## CeGa2 (P6/mmm), (11-20) surface, 4.2 Å film
GGA-PBEsol results
mean NN distance: 2.728 Å
distance between the top and bottom atomic planes of the slab: 2.318 Å
shortest interatomic distance: 2.524 Å

## X2-lutetium orthosilicate (C2/c, #15)
r²SCAN results
rate of change of the top mode's frequency with pressure: 6.7 cm-1/GPa
Grüneisen parameter γ$_i$ of the highest-wavenumber mode: 0.71
bulk modulus B: 106 GPa
experimental value: bulk modulus = 113 GPa (polycrystal, 295 K, impulse excitation)

## pseudobrookite magnesium dititanate
r²SCAN results
remark: without LO-TO splitting
ω$_{max}$(Γ): 790 cm⁻¹
experimental value: highest zone-centre phonon = 784 cm⁻¹ (at room temperature, by Raman spectroscopy, on a powder)

## C4 Ge1 Sn3 (Cm, #8)
r²SCAN results
mean Ge–neighbor distance (2 nearest neighbors): 2.001 Å
mean Sn–neighbor distance (2 nearest neighbors): 2.178 Å

## Ge1 In4 S3 (I4/mmm, #139)
r²SCAN+SOC results
V/N: 22.1 Å^3/atom

## delta′-niobium mononitride (P6$_3$/mmc, #194)
r²SCAN+D3(BJ)-ATM results
average DOS within approximately ±0.4 eV of the Fermi level: 0.190 states/eV per atom

## Ga3 Ge2 Nb1 O14 Sr3 (P321, #150), conduction-band electrons
r²SCAN + spin-orbit coupling results
thermopower at 900 K for a doping level of 1e+18 cm⁻³: -694 uV/K
thermopower at 900 K for a doping level of 1e+19 cm⁻³: -496 uV/K
thermopower at 900 K for a doping level of 1e+20 cm⁻³: -302 uV/K
thermopower at 900 K for a doping level of 1e+21 cm⁻³: -124 uV/K

## Ac1 Ba1 S2 (R$\bar{3}$m, #166), (10$\bar{1}$4) slab
r²SCAN results
E$_{surf}$: 0.52 J/m^2

## ZrFe4Ga (F-43m)
r²SCAN results
Re(ε) at 633 nm: 3.3
imaginary part of the dielectric function at 633 nm: 25

## Cs1 I6 Ta1 (C2/c, #15)
r²SCAN and r²SCAN+rVV10 results
maximum polar LO phonon wavenumber: 179 cm⁻¹

## Pb4 S1 Se2 Te1 (R3m, #160), R3m atomic arrangement with 20% mixed pairs
GGA-PBEsol results
V/N: 28.9 Å^3/atom

## Cr1 La1 O3 (Pnma, #62)
r²SCAN+U results
La RMS displacement per axis at 0 K: 0.033 Å
Cr RMS displacement per axis at 0 K: 0.034 Å
O RMS displacement per axis at 0 K: 0.056 Å

## Sr2Ca2Cd2As2SbP (Cm)
GGA-PBEsol results
calculated VBM–CBM gap: 0.61 eV

## Be1 C1 N2 (I$\bar{4}$2d, #122), 12 GPa
MVS results
calculated VBM–CBM gap: 4.84 eV

## Ru1 Y1 Zr2 (Immm, #71)
r²SCAN results
calculated VBM–CBM gap: 0.00 eV

## Ag2 Cd1 Hf1 Se2 Te2 (Fmm2, #42)
r²SCAN+rVV10 results
direction-averaged hole mass m$_h$ (harmonic mean): 0.632 m₀

## Al2 Ga1 P3 (Cc, #9)
HSE results
calculated minimum vertical gap between the valence and conduction bands: 2.63 eV

## LaPdScTe3 (P21/m), holes
HSE06 + spin-orbit coupling results
thermopower at room temperature for a doping level of 1e+18 cm⁻³: -6 uV/K
thermopower at room temperature for a doping level of 1e+19 cm⁻³: 4 uV/K
thermopower at room temperature for a doping level of 1e+20 cm⁻³: 45 uV/K
thermopower at room temperature for a doping level of 1e+21 cm⁻³: 0 uV/K

## Al2 Cu3 Zr3 (P$\bar{6}$2m, #189)
r²SCAN results
heat of formation: -0.29 eV/atom

## Au5 Ba2 Pt5 (Pmmm, #47)
r²SCAN results
lightness in the CIE L*a*b* color space: 79
colour parameter a*: 0.00
b* coordinate in CIELAB colour space: 3
C*$_{ab}$: 3

## Co1 La2 Ni1 O6 (P2$_1$/c, #14)
r²SCAN+U results
elastic constant C$_{44}$: 54.8 GPa
elastic constant C$_{55}$: 83.1 GPa
elastic constant C$_{66}$: 74.5 GPa
elastic constant C$_{15}$: -1.6 GPa
elastic constant C$_{25}$: 6.7 GPa
elastic constant C$_{35}$: -6.9 GPa

## Co2 Si3 W1 (P$\bar{4}$m2, #115)
HSE results
K$_0$: 225 GPa

## Co5 Mg1 O28 P8 (P$\bar{1}$, #2)
r²SCAN+U results
average Bader charge of Mg: 1.79 e
average Bader charge of Co: 1.77 e
average Bader charge of P: 3.88 e
average Bader charge of O: -1.49 e

## film of P$\bar{4}$m2 InGaP$_2$(100) [zincblende (110)] on I$\bar{4}$2d ZnSnAs$_2$(110)
r²SCAN+rVV10 with HSE06 band edges results
remark: not checked against measurements
band offset VBM(film) − VBM(substrate): -0.51 eV
band offset CBM(film) − CBM(substrate): 0.63 eV

## amorphous Fe$_{44}$Co$_{36}$B$_{20}$
r²SCAN results
remark: a learned potential made the glass
density d: 7.77 g/cc

## O6 Sb1 Sr1 Ta1 (P$\bar{3}$1c, #163)
r²SCAN results
Ta quadrupolar coupling constant C$_Q$ (absolute value): 856 MHz
highest-frequency Ta NQR line: 183 MHz
principal component of the electric field gradient at the antimony site: 1.17 ×10²¹ V/m²
η$_Q$(Sb): 0.00
Sb quadrupolar coupling constant C$_Q$ (absolute value): 15.3 MHz
highest-frequency Sb NQR line: 4.59 MHz

## PrRu4P12 (Im-3)
BLYP results
remark: 4f moments left out
magnetization M: 0.00 μB/atom

## Bi1 Ga2 P1 (I$\bar{4}$2d, #122)
r²SCAN+rVV10 results
effective mass of holes in the a–b plane: 0.36 m₀
hole eff. mass (c direction): 0.15 m₀

## K3 Np2 Sc1 Te6 (C2/m, #12)
r²SCAN+rVV10 shifted to the HSE06 gap results
calculated absorption edge offset above E$_g$: 0.23 eV
direct absorption edge (α = 10 μm⁻¹): 2.04 eV
η$_{max}$ of an ideal 0.5 μm thick solar cell (direct transitions only): 22.4 %

## amorphous 41.8In$_2$O$_3$-32.6SnO$_2$-25.5SiO$_2$ (mol%)
r²SCAN results
remark: a learned potential made the glass
zero-frequency dielectric constant: 13.378

## sapphire (aluminium oxide), V$_{\mathrm{Al}}$–C$_{\mathrm{Al}}$ center
HSE results
remark: C_Al–v_Al(-4) may not be converged; v_Al can rearrange into a lower defect
binding energy for (C$_{\mathrm{Al}}$-V$_{\mathrm{Al}}$)$^{4-}$ from C$_{\mathrm{Al}}^{-}$ + V$_{\mathrm{Al}}^{3-}$ (energy released on pairing): -0.53 eV

## RbScO2 (P63/mmc), at 6 GPa
LDA results
lowest zone-center optical phonon frequency (negative if imaginary): 84.21 cm⁻¹